Simulation summary

When PtY2Lu [P21/c] is calculated with r²SCAN, the largest site-resolved magnetic moment is 0.06 Bohr magnetons, the magnetization is 0.04 T and the absolute spin polarisation at the Fermi level is 6 %.
When SrMnNiP2 [P4/nmm] is calculated with r²SCAN, the ρ is 4.78 g/cm^3, the E_compound − E_competing phases is 0 meV atom⁻¹, the E_coh is 4.21 eV per atom and the DOS at the Fermi level is 0.37 per eV per atom.
When Sn2BeF6 [C2] is calculated with r2SCAN+rVV10, the static dielectric constant ε0 is 10.5.
When ScNi2Ga [Fm-3m] is calculated with r²SCAN, the ρ is 7.18 g/cm^3, the E_compound − E_competing phases is 17 meV atom⁻¹, the E_coh is 4.60 eV per atom and the DOS at the Fermi level is 0.57 per eV per atom.
We ran G0W0 with spin-orbit coupling on SnBrF [P21] and found that its calculated bandgap energy is 4.08 eV.
When Sc2SeI2 [P-3m1] (wavelength: 633, thickness: 10) is calculated with r2SCAN, for the best-conducting or the mean polarisation, the lowest plasmon energy (best-conducting or mean polarization) is 17.88 eV.
We ran r2SCAN+rVV10 on KCsSe [F-43m] and found that its ρ is 3.19 g/cm^3, its E_compound − E_competing phases is 88 meV atom⁻¹ and its E_coh is 2.72 eV per atom.
When B2O3 [C2] is calculated with r²SCAN, the mean atomic volume is 20.8 A^3/atom. In the lab, B2O3 (P3121) shows a volume of 9.05 Å³/atom (diffraction).
When kermesite (antimony oxysulfide) [P-1] is calculated with r2SCAN+D4, the ρ is 4.78 g/cm^3 and the E_compound − E_competing phases is -6 meV atom⁻¹. As measured, it has a density of 4.68 g/cm³ (kermesite).
We ran HSE on In2AuCuSe4 [P-42m] and found that its calculated Eg^dir is 1.38 eV.
We ran r2SCAN+rVV10 on LiAgI2 [Pmc21] and found that its ρ is 4.61 g/cm^3, its E_compound − E_competing phases is 14 meV atom⁻¹ and its E_coh is 2.73 eV per atom.
When PbPd4Te3 [Imm2] is calculated with r²SCAN, the solar absorptance of a flat surface is 33 %, the plasmonic quality factor −ε1/ε2 at 633 nm is 0.65, the R at 633 nm is 64 %, the visible light transmission (VLT) at 10 nm film thickness is 32 % and the ΔR between polarizations at 633 nm is 9 points.